* B2 AlIr (space group Pm-3m): PBEsol volume 13.4 A^3/atom
* AlIn2N2As (space group I-4m2): r²SCAN volume 16.9 A^3/atom
* Pt3NiEu4 (space group Pmm2): r²SCAN volume 24.0 A^3/atom
* TaSnO3F (space group Cc): r2SCAN+rVV10 volume 14.1 A^3/atom
* rock-salt lead selenide, under 6 GPa pressure: r²SCAN volume 26.8 A^3/atom; vs observed: PbSe (Fm-3m) at ambient pressure: volume 28.45 Å³/atom (120 K, diffraction)
* Co2Mo4N (space group Fd-3m): r²SCAN volume 12.6 A^3/atom
* PbPd2La (space group P4/mmm): optB88-vdW volume 23.2 A^3/atom
* PdAg3 (space group Pm-3m): PET-OMAD-S (machine-learned potential) volume 16.0 A^3/atom
* ScBaTlBr6 (space group P321): r2SCAN+rVV10 volume 31.5 A^3/atom
* calcium thioaluminate (space group I-4): PBEsol volume 22.0 A^3/atom
* Mo5O14Cl2 (space group Pc): r2SCAN+rVV10 volume 14.8 A^3/atom
* MnCa2SbO6 (space group P-1): r²SCAN volume 11.7 A^3/atom